Calculated properties

Calculations on Pm on K's site in K2Ge(IO3)6 [R-3] (in equilibrium with the phases into which the crystal would decompose) with r2SCAN with HSE06 band edges (remark: further charges may be stable) yield a formation energy in the +2 charge state with the Fermi level at the valence band maximum of -2.02 eV, a formation energy in the +1 charge state with the Fermi level at the valence band maximum of 1.46 eV and a formation energy in the 0 charge state with the Fermi level at the valence band maximum of 4.08 eV.
With r2SCAN, we obtain for tetragonal SrAg2In2 [No. 139] a mean Sr Bader volume of 21.2 Å^3, a mean Ag Bader volume of 27.1 Å^3 and a mean In Bader volume of 25.9 Å^3.
Calculations on tetragonal V14MoIr [No. 123] with r2SCAN yield a magnetisation μ0M of 0.094 T and a spin polarization ratio at the Fermi level of -17 %.
Calculations on holes in tetragonal Ba4Sn3O10 [No. 139] with HSE06 with spin–orbit coupling yield a Seebeck coefficient (1e+18 cm⁻³ doping, 900 K) of 865 μV K⁻¹, a Seebeck coefficient (1e+19 cm⁻³ doping, 900 K) of 667 μV K⁻¹, a Seebeck coefficient (1e+20 cm⁻³ doping, 900 K) of 469 μV K⁻¹ and a Seebeck coefficient (1e+21 cm⁻³ doping, 900 K) of 272 μV K⁻¹.
Calculations on electrons as charge carriers in tetragonal BaMgPF [No. 129] with r2SCAN with spin–orbit coupling yield a largest ratio of power factor to scattering time at 300 K of 3.1 ×10¹⁰ W/(m K² s), a largest ratio of power factor to scattering time at 600 K of 8.7 ×10¹⁰ W/(m K² s) and a largest ratio of power factor to scattering time at 900 K of 16 ×10¹⁰ W/(m K² s).
Calculations on monoclinic CsPd2Cl8 [No. 10] with r2SCAN+rVV10 yield an interband ε2 at 3 eV of 1.5 and an interband ε2 at 5 eV of 2.2.
With r2SCAN, we obtain for CuHf4S8 [F-43m] a calculated band gap of 0.00 eV.
Calculations on cubic K2CdVCl6 [No. 225] with r2SCAN+U+rVV10 yield a mean atomic volume of 25.7 Å^3/atom.
Calculations on tetragonal Co2NiPt [No. 119] with HSE06 yield a calculated band gap of 0.00 eV.
With HSE06, we obtain for tetragonal Cs2PbCl2At2 [No. 139] (at 6 GPa) a softest optical mode frequency at q = 0 (negative if unstable) of 22.73 cm^-1.
With r2SCAN, we obtain for Ag2TiF6 [P42/mnm] a Vzz(Ag) of -2.24 ×10²¹ V/m², a ηQ(Ag) of 0.73, a Vzz(Ti) of 1.15 ×10²¹ V/m², a ηQ(Ti) of 0.24, a modulus of the titanium nuclear quadrupole coupling e²Qq/h of 6.87 MHz and a frequency of the uppermost Ti NQR line of 1.46 MHz.
With r2SCAN+U, we obtain for monoclinic CuZnCoF6 [No. 15] a square root of the per-axis mean-square displacement (MSD) of Cu at 0 K of 0.042 angstrom, a square root of the per-axis mean-square displacement (MSD) of Zn at 0 K of 0.044 angstrom, a square root of the per-axis mean-square displacement (MSD) of Co at 0 K of 0.043 angstrom and a square root of the per-axis mean-square displacement (MSD) of F at 0 K of 0.062 angstrom.
With r2SCAN, we obtain for tetragonal LaPtCuGe2 [No. 129] a shear modulus of elasticity of 50.2 GPa, a Young's modulus of elasticity of 132 GPa, a Poisson's ratio ν of 0.31, a crystal density of 9.52 g/cm^3, a K of 117 GPa and a universal anisotropy index A^U of 0.30.
Calculations on tetragonal Cs2PbF4 [No. 139] with r2SCAN yield a valence-band separation Ev1 − Ev2 of 2.61 eV.
Calculations on monoclinic NbW2AgAl5 [No. 5] (+0.5% biaxial strain in the (100) plane) with WC yield an electronic density of states near the Fermi level (within about 0.2 eV) of 0.545 states/eV per atom.
With HSE06+BSE, we obtain for beta-SrCN2 [R-3m] (+3.6% shear strain between [11-20] and [0001]) a binding energy E_bind of the lowest momentum-direct exciton of 1.326 eV and a real part of the complex refractive index at 589 nm with excitonic effects of 1.927.
With PBEsol+D3(BJ), we obtain for ZnTe [F-43m] a mean atomic volume of 26.8 Å^3/atom. Experimentally, it has a volume of 28.08 Å³/atom (diffraction).
Calculations on LiH [Fm-3m] with MS2 yield a c11 of 91.1 GPa. Measurements on it find a C11 of 63.6 GPa (single crystal, ultrasonic sound velocity).
Calculations on monoclinic Ba2MgIn3 [No. 8] with r2SCAN yield a real part of the dielectric function at 633 nm of 0.94 and an absorptive part ε2 of the complex permittivity for 633 nm light of 24.
With r2SCAN+rVV10, we obtain for rhombohedral CsPt2Se3 [No. 166] (at 300 K) a 50% thermal conductivity accumulation frequency at 100 nm grain size of 55 cm^-1 and a 90% thermal conductivity accumulation frequency at 100 nm grain size of 148 cm^-1.
Calculations on GdIr2Si2 [I4/mmm] (+1% biaxial strain in the (001) plane) with PBEsol yield a mean atomic volume of 16.5 Å^3/atom.
Calculations on holes in hexagonal Zr2SbP [No. 194] with HSE06 with spin–orbit coupling yield a Seebeck coefficient (1e+18 cm⁻³ doping, 600 K) of -26 μV K⁻¹, a Seebeck coefficient (1e+19 cm⁻³ doping, 600 K) of -26 μV K⁻¹, a Seebeck coefficient (1e+20 cm⁻³ doping, 600 K) of -24 μV K⁻¹ and a Seebeck coefficient (1e+21 cm⁻³ doping, 600 K) of 14 μV K⁻¹.
With r2SCAN, we obtain for Y3Ga3Al [C2/m] (remark: metallic, and in good metals electrons carry most of the heat) a bulk-to-shear modulus ratio of 1.42, a longitudinal elastic wave velocity (vl) of 5.27 km/s, a transverse wave speed cT of 3.18 km/s, a vm of 3.51 km/s, a ΘD of 371 K and a κL,min of 0.82 W/(m K).
With r2SCAN, we obtain for the (001) surface of Sr11As6O2 [P-4m2] a valence band maximum below the vacuum level of 3.09 eV.
Calculations on K2SrOsO6 [Fm-3m] with PBEsol yield an a of 8.556 angstrom, a crystal density of 4.793 g/cm^3 and a mean NN distance of 2.151 angstrom.
With r2SCAN+rVV10, we obtain for triclinic C10H16CaCuO10 [No. 2] a Cu local moment of 0.66 μB.
Calculations on the (100) surface of orthorhombic LaPtGa [No. 62] (terminated by La over Ga) with r2SCAN yield a surface energy γ of 1.14 J/m^2.
Calculations on orthorhombic iron(IV) chloride [No. 65] with r2SCAN+U+rVV10 yield a Vzz(Fe) of -2.58 ×10²¹ V/m² and a ηQ(Fe) of 0.27.
With r2SCAN, we obtain for tetragonal ZrPd2Bi [No. 123] a zirconium 4d occupation number per atom of 2.8, a barycentre of the filled part of the Zr 4d band referenced to the Fermi energy of -2.99 eV, a palladium 4d occupation number per atom of 9.3, a barycentre of the filled part of the Pd 4d band referenced to the Fermi energy of -3.59 eV, a bismuth 6s occupation number per atom of 1.8 and a barycentre of the filled part of the Bi 6s band referenced to the Fermi energy of -11.14 eV.
With r2SCAN, we obtain for V3MnAl2 [P4mm] a smallest vanadium–vanadium separation d_min of 2.54 angstrom, a first-neighbor distance r(V–Mn) of 2.56 angstrom and a first-neighbor distance r(V–Al) of 2.69 angstrom.
Calculations on amorphous 65.6SnO2-26.9GeO2-7.5In2O3 (mol%) with r2SCAN+rVV10 (remark: a learned potential made the glass) yield a volumetric mass density of 6.25 g/cm^3.
Calculations on rhombohedral Tl3TiSb3S8 [No. 166] with r2SCAN+rVV10 yield a heat of formation of -0.60 eV atom⁻¹.